Simulation summary

1. MgZnRhO4 (Imma): hybrid DFT (HSE06) calculated min. direct gap 1.89 eV
2. Ba2AgAs (R-3m): DFT (PBEsol) (remark: without LO-TO splitting) highest optical phonon frequency at Γ 127 cm^-1
3. NaNi2AtO6 (R3): r²SCAN+U 3d-projected electron count per Ni site in the occupied bands 8.2, DOS-weighted average of E − E_VBM over occupied Ni 3d states -2.61 eV, 6p-projected electron count per At site in the occupied bands 1.6, DOS-weighted average of E − E_VBM over occupied At 6p states -5.89 eV, 2p-projected electron count per O site in the occupied bands 5.0, DOS-weighted average of E − E_VBM over occupied O 2p states -2.62 eV
4. Rb2NbSBr5 (I4mm): r²SCAN+rVV10 E above hull 0.0 meV per atom, cohesive energy (E_coh) 3.60 eV atom⁻¹, density 4.12 g/cm^3
5. Ba3Au2Ga2 (Immm): DFT (r2SCAN) N(EF) 0.53 per eV per atom
6. KBa2I5 (P21/c): an estimate of Ce³⁺'s light (r²SCAN+U ΔSCF and a learned potential's force constants, scaled to measurement) est. Ce(III) 5d-to-4f transition energy in emission 3.14 eV
7. B2SeS2 (I41md): DFT (r2SCAN) (remark: signs depend on the cell's orientation) Pockels tensor component r13 -0.52 pm/V, Pockels tensor component r51 -0.44 pm/V, Pockels tensor component r33 -0.30 pm/V
8. (013) ScCuZn surface (Amm2): DFT (r2SCAN) surface energy 1.6 J m-2
9. MgHg2Se3 (Imm2): phonons at Γ and the response to a field (r²SCAN+rVV10) AMSET input static dielectric constant ε0 15.8, effective polar optical phonon energy 16 meV
10. AgZn2AlS4 (I-42m): DFT (r2SCAN) temperature coefficient of the conduction band edge at 300 K (fixed lattice) -0.20 meV/K, zero-point renormalization of the conduction band minimum at fixed lattice parameters -49 meV, fixed-lattice ΔE_CBM(300 K) -86 meV
11. Na3LiCl4 (Imm2): DFT (PBEsol) mean electronic dielectric constant ε∞ 2.311, orientationally averaged refractive index in the long-wavelength limit 1.520
12. auricupride (AuCu3), Li replacing Cu (Li(Cu)), 1 out of 24: DFT (r2SCAN) substitution energy E_sub -0.6 eV
13. Ni3Al4 (Ia-3d), neutral Ni vacancy (V(Ni)), nickel-rich environment: DFT (r2SCAN) E_f (unrelaxed) 1.93 eV, ΔM_tot 0.0 Bohr magnetons
14. C18H10F3NO6S4 (P-1), under 2 GPa: HSE06+D3(BJ) (remark: doubtful: the cell isn't fully relaxed) calculated minimum direct band gap 1.765 eV, harmonic mean of the directional hole effective masses 5.296 m_0
15. tetragonal rutile SnO2, In replacing Sn adjacent to In replacing Sn (In(Sn)–In(Sn)): hybrid DFT (HSE06) (remark: shallow levels aren't counted) maximum stable charge 1 e, most negative stable charge state -2 e
16. SrMg(SO4)2 (R-3): DFT (r2SCAN) energy offset between the first and second valence bands 0.00 eV